cubic Mg3N2 [No. 206] by r²SCAN with spin–orbit coupling → r2SCAN gap with the coupling 2.21 eV [measured: band gap 2.8 eV]
InF3 [Pnma] by r²SCAN with spin–orbit coupling → r2SCAN gap with the coupling 5.14 eV [measured: InF3 (R-3c): band gap 8.2 eV]
Ge2Ta2O7 [Cmc21] by r²SCAN with spin–orbit coupling → r2SCAN gap with the coupling 2.25 eV
berlinite (AlPO4) by r²SCAN with spin–orbit coupling → r2SCAN gap with the coupling 6.53 eV [measured: AlPO4 (phase not stated): optical gap 8.1 eV]
rhombohedral Cs2Pt(IO3)6 [No. 148] by r²SCAN with spin–orbit coupling → r2SCAN gap with the coupling 2.68 eV
orthorhombic Li3P7 [No. 19] by r²SCAN with spin–orbit coupling → r2SCAN gap with the coupling 2.08 eV
tetragonal SrPbBr2F2 [No. 99] by r²SCAN with spin–orbit coupling → r2SCAN gap with the coupling 3.26 eV
K2LiPaS4 [P2/m] by r²SCAN with spin–orbit coupling → r2SCAN gap with the coupling 1.69 eV